DFT results

compound; symmetry; system; method; result; experiment
Tl₃YBi₂Se₆; C2/m, no. 12; -; HSE; "calculated least direct gap 1.62 eV; calculated band gap with spin-orbit coupling 0.77 eV; calculated least direct gap with spin-orbit coupling 1.16 eV"; -
AgSc₅Se₈; F4̄3m, no. 216; -; r2SCAN+rVV10; calculated least direct gap 1.48 eV; -
AgCuFeO4; C2/m; -; HSE; calculated least direct gap 1.17 eV; -
RbBBr₄; Pmn2₁, no. 31; -; HSE; "calculated least direct gap 6.05 eV; calculated band gap with spin-orbit coupling 5.85 eV"; -
Ca₂(O₂)F₅; Cmmm, no. 65; -; HSE; calculated least direct gap 1.28 eV; -
scheelite-type BaWO₄; -; structure from r2SCAN relaxation; B3LYP; calculated least direct gap 6.68 eV; -
CsMnS₂; C2/m, no. 12; -; HSE; calculated least direct gap 1.42 eV; -
SrCo₂(PO₄)₂; P1̄, no. 2; -; HSE; calculated least direct gap 4.50 eV; -
CaZnAsF; P4/nmm, no. 129; -; HSE; "calculated least direct gap 1.94 eV; calculated band gap with spin-orbit coupling 1.86 eV"; -
KInZrCl₆; P3̄1c, no. 163; -; HSE; "calculated least direct gap 3.26 eV; calculated band gap with spin-orbit coupling 3.07 eV"; -
alpha-PbO; -; -; HSE; calculated least direct gap 3.23 eV; smallest direct gap 2.84 eV (300 K, optical absorption)
In2GaCrO6; R3; -; HSE; calculated least direct gap 3.66 eV; -